Calculated properties

At the r2SCAN level, a (100)-oriented AlCaMgNaO₁₂Si₄ surface (C2) shows a surface energy γ of 1.9 J/m². According to HSE06, ordered Hg₀.₅Zn₀.₅Te (I-42d) has a wavenumber of the lowest-lying optical phonon at the Brillouin zone centre (negative if imaginary) of 30.71 cm-1. According to r2SCAN, a (120) slab of Ti₅VNi₄ intermetallic (P4/m) has a surface energy γ of 2.2 J/m². According to r2SCAN, wurtzite-derived zinc titanium nitride has a b-axis electron effective mass of 1.0 m0, a me* along c of 1.1 m0 and an electron effective mass along the a axis of 1.3 m0. At the r2SCAN level, In2HfO5 (Pnma) (at 300 K) shows a lattice thermal conductivity along the a axis within a single 100 nm grain of 2.2 W/m-K, an intragrain lattice thermal conductivity along b for a grain size of 100 nm of 2.4 W/m-K and a phonon thermal conductivity in the c direction inside one 100 nm grain of 1.8 W/m-K. At the HSE06 level, barium lanthanum niobium oxide (Ba₃LaNb₃O₁₂) (R3m) shows a calculated Eg of 4.2 eV. As measured, Ba3LaNb3O12 (R-3) has a band gap of 4.07 eV (powder, diffuse reflectance onset). According to r2SCAN, O₁₀Te₂V₂Zn (P-1) has an average Zn vibrational frequency ωav of 155 cm-1, an average V vibrational frequency ωav of 362 cm-1, an average Te vibrational frequency ωav of 177 cm-1 and an average O vibrational frequency ωav of 440 cm-1. At the r2SCAN level, magnesium nickel silicide (MgNiSi) (Pnma) shows an ε2^inter(0.5 eV) of 39, an ε2^inter(0.75 eV) of 48, an ε2^inter(1 eV) of 47, an ε2^inter(1.25 eV) of 31, an ε2^inter(1.5 eV) of 25 and an ε2^inter(2 eV) of 13. At the PET-OMat-S (machine-learned potential) level, TaFeCoPb intermetallic (F-43m) shows a heat of formation of 0.2 eV per atom. According to r²SCAN+rVV10, lithium uranium chloride (Li₂UCl₆) (P-31c) has an electron affinity EEA of the free-standing monolayer of 5.20 eV, a monolayer total magnetic moment of 2 μB per formula unit, an out-of-plane distance between a layer's outermost nuclei of 2.85 Å, a relaxation strain of the exfoliated layer of 0.0 %, an interlayer distance in the bulk crystal of 5.88 Å and a minimum interatomic separation between neighbouring layers of 3.72 Å. According to r2SCAN, Zr₂AuZn intermetallic (Pmmm) has a heat of formation of -0.4 eV per atom. At the PBEsol+SOC level, MgCu₄Sn intermetallic (F-43m) shows a temperature coefficient of resistivity at 300 K of 0.35 % per K, a 77 K resistivity of 1.7 micro-ohm cm, a lowest 8 nm nanowire resistivity among the three axes at 300 K of 36 micro-ohm cm, a current-weighted average electron MFP ⟨ℓ⟩ at 300 K of 25 nm, a Drude momentum relaxation time at 300 K of 28 fs and an electronic thermal conductivity κe at 300 K estimated using the Wiedemann-Franz law of 79 W/m-K. According to r²SCAN with HSE06 band edges, a missing dysprosium atom in tetragonal dysprosium orthoniobate (remark: further charges may be stable) has a PL band width W(300 K) for electron capture by the -2 state of 0.79 eV. According to r2SCAN, manganese nickel germanide (MnNi₅Ge) (P4/mmm) has a magnetic polarization J of 0.71 T and a DOS spin polarization at EF of -35 %. According to r2SCAN, silver gold oxide (AgAuO₂) (Cmcm) (remark: doubtful: it relaxed to a cell whose proportions differ from the given one's by over 8%) has a mean atomic volume of 15 Å³ per atom. According to r²SCAN+SOC, p-type conduction in silver aluminum tin selenide (AgAlSnSe₄) (I-4) has a peak thermoelectric power factor per relaxation time at 300 K of 25 ×10¹⁰ W/(m K² s), a peak thermoelectric power factor per relaxation time at 600 K of 37 ×10¹⁰ W/(m K² s) and a peak thermoelectric power factor per relaxation time at 900 K of 41 ×10¹⁰ W/(m K² s). At the r2SCAN level, palladium copper telluride (Pd₆CuTe) (Fm-3m) shows a photon-energy span of the hyperbolic band of 0.00 eV, a chroma √(a*² + b*²) of 1, a CIELAB lightness of 80, a red–green coordinate a* of 1, a yellowness (b*) of 0.0 and a smallest principal value of ħω_p of 3.76 eV. According to r²SCAN+rVV10, gold indium selenide (AuInSe₂) (P-42₁m) has an elastic constant C11 of 45.9 GPa, an elastic constant C12 of 41.1 GPa, an elastic constant C13 of 17.8 GPa, an elastic constant C33 of 40.0 GPa, an elastic constant C44 of 7.5 GPa and an elastic constant C66 of 41.7 GPa. At the r2SCAN level, cesium europium fluoride (Cs₂EuF₆) (P-3m1) shows a total magnetic moment per atom of 0.6 μB per atom. According to r2SCAN, lanthanum boride (La₃B₂) (R-3) has a ρ of 5.96 g/cm³, an E_coh of 4.97 eV per atom and a total DOS at the Fermi energy of 0.98 per eV per atom. At the G0W0+BSE level, O₆Te₂Zr (P-3m1) shows an Eb (lowest direct exciton) of 0.729 eV, an energy of the first bright exciton of 4.699 eV and a n(589 nm) with excitonic effects of 2.149. At the r2SCAN level, tantalum iridium silicide (TaIrSi) (F-43m) shows a mean Ta on-site force constant of 323 N/m, a mean Ir on-site force constant of 313 N/m and a mean Si on-site force constant of 159 N/m. According to WC, zinc telluride (P6₄22) (uniaxial strain ∥ [0001]: +1.5%) has a wavenumber of the lowest-lying optical phonon at the Brillouin zone centre (negative if imaginary) of 43.61 cm-1. According to r²SCAN+rVV10, melt-quenched amorphous Al₀.₇Si₀.₃O₀.₆₆N₀.₆₆ (remark: a learned potential made the glass) has a harmonic phonon specific heat at 100 K of 0.201 J g⁻¹ K⁻¹, a harmonic phonon specific heat at 150 K of 0.368 J g⁻¹ K⁻¹, a harmonic phonon specific heat at 200 K of 0.519 J g⁻¹ K⁻¹, a harmonic phonon specific heat at 250 K of 0.647 J g⁻¹ K⁻¹, a harmonic phonon specific heat at 300 K of 0.751 J g⁻¹ K⁻¹ and a harmonic phonon specific heat at 400 K of 0.900 J g⁻¹ K⁻¹.